First-principles data

| formula | symmetry | case | functional | remark | result | expt. |
|---|---|---|---|---|---|---|
| LiNbO3-type PbNiO3 | - | - | r²SCAN+U | - | CBM effective mass 0.27 m0 | - |
| NbTcN | P4/nmm | - | DFT (r2SCAN) | - | V/N 12.0 Å³/atom | - |
| Au2Ge2Bi | I4/mmm | - | DFT (r2SCAN) | - | imaginary part of the interband dielectric function at 0.5 eV 96; imaginary part of the interband dielectric function at 0.75 eV 80; imaginary part of the interband dielectric function at 1 eV 70; imaginary part of the interband dielectric function at 1.25 eV 61; imaginary part of the interband dielectric function at 1.5 eV 38; imaginary part of the interband dielectric function at 2 eV 37 | - |
| RuSi2 | Cmce | - | DFT (r2SCAN) | - | α_e 0.369; electron polaron binding energy 19 meV; e⁻ polaron eff. mass 0.72 m0; hole–LO-phonon Fröhlich coupling α_h 0.189; binding energy E_pol of a hole polaron 9.8 meV; hole polaron effective mass 0.19 m0 | - |
| Rb2SrPbSb2 | Ibam | Sb-121 Moessbauer spectrometry | r²SCAN+rVV10 | - | Sb IS vs. InSb 0.20 mm/s; antimony nuclear quadrupole coupling e²Qq 8.14 mm/s; electric field gradient V_zz at Sb 18.6 ×10²¹ V/m²; EFG asymmetry (Sb) 0.99 | - |
| CaFe2O4-type MgAl2O4 | - | Mg on the Al site (Mg_Al), 4c site (0.06, 0.25, 0.38) | DD-RSH-CAM | further charges may be stable | (0/-1) charge transition level above the VBM 2.08 eV; (0/-1) charge transition level below the CBM 6.99 eV | - |
| SnSi4C | Imm2 | - | SCAN | - | calculated bandgap 0.00 eV | - |
| Na4Tl3CoO8 | R-3m | - | DFT (r2SCAN) | - | electron DOS effective mass 0.39 m0; effective conduction band density of states (300 K) 6.2e+18 cm^-3; spacing of the two lowest CBs 1.34 eV; hole eff. mass 8.3 m0; hole DOS mass m_dh 16 m0; valence-band effective DOS at room temperature 1.6e+21 cm^-3 | - |
| GaAl4N2P3 | I-4m2 | (001) plane strained biaxially by -1.6% | DFT (PBEsol) | - | lowest optical phonon frequency at Γ (imaginary shown as negative) 84.21 cm⁻¹ | - |
| KCrF3 | C2/m | - | r²SCAN+U | - | V/N 14.6 Å³/atom | volume = 14.55 Å³/atom (diffraction) |
| CaMn2Cm2Ti2O12 | P1 | - | r²SCAN+U | - | average QTAIM charge of Ca 1.60 e; average QTAIM charge of Mn 2.04 e; ⟨q_Bader⟩(Cm) 2.15 e; average QTAIM charge of Ti 2.36 e; average QTAIM charge of O -1.22 e | - |
| Ti2Ni9Sb | P4/mmm | - | DFT (r2SCAN) | - | Sb 5p electron count per atom (filled states) 3.6; centre of gravity of the occupied Sb 5p states with respect to the Fermi energy -5.52 eV | - |
| Sr2CaRh4As3 | P-4m2 | - | DFT (r2SCAN) | - | C11 154 GPa; C12 75.5 GPa; C13 76.3 GPa; C33 150 GPa; C44 41.8 GPa; C66 65.9 GPa | - |
| LiAuBr2 | R-3m | - | r²SCAN+rVV10 | - | in-plane (ab) electron effective mass 1.4 m0; electron effective mass along c 0.18 m0 | - |
| Ca(ClO4)2·4H2O | P-1 | - | r²SCAN with spin–orbit coupling | - | magnitude of the valence-band spin splitting 0.00 meV; valence-band spin-splitting coefficient α 0.00 eV Å; magnitude of the conduction-band spin splitting 0.00 meV; CB spin-splitting coefficient α 0.00 eV Å | - |
| Hf4Pt4BiSb3 | Fmm2 | - | r²SCAN+D3(BJ) | - | V/N 23.0 Å³/atom | - |
| ScCo4In | F-43m | - | DFT (r2SCAN) | - | imaginary part of the interband dielectric function at 0.5 eV 103; imaginary part of the interband dielectric function at 0.75 eV 61; imaginary part of the interband dielectric function at 1 eV 35; imaginary part of the interband dielectric function at 1.25 eV 23; imaginary part of the interband dielectric function at 1.5 eV 20; imaginary part of the interband dielectric function at 2 eV 23 | - |
| YbAg2 | Fd-3m | - | PET-OMat-S (machine-learned potential) | - | lowest optical phonon frequency at Γ (imaginary shown as negative) 23.41 cm⁻¹ | - |
| BaPr2ZnO5 | I4/mcm | (102) surface, ending in Pr over O | DFT (r2SCAN) | - | γ_surf 1.10 J m⁻² | - |
| Li6NBr3 | Ibca | Br on the N site (Br_N), at (0, 0, 0) on Wyckoff site 8a, growth optimized to form this defect | r²SCAN with HSE06 band edges | further charges may be stable | formation energy (charge +2, Fermi level at VBM) -3.09 eV; formation energy (charge 0, Fermi level at VBM) 2.87 eV | - |
| MgIn2Se4 | Fd-3m | - | hybrid DFT (HSE06) | - | calculated bandgap 1.84 eV | - |
| ZrPt2Ge3 | Pm | - | DFT-LDA | doubtful: it includes the strain energy of another functional's geometry | E_f -0.33 eV atom⁻¹ | - |
| TiFeNiIr | Pmmm | - | DFT (r2SCAN) | - | J_s 0.60 T; spin polarisation at the Fermi level -60 % | - |
| HfFeGe | I4/mmm | - | DFT (r2SCAN) | - | electric field gradient V_zz at Ge 2.85 ×10²¹ V/m²; EFG asymmetry (Ge) 0.00; modulus of the germanium nuclear quadrupole coupling e²Qq/h 13.5 MHz; max. NQR freq. (Ge) 2.25 MHz | - |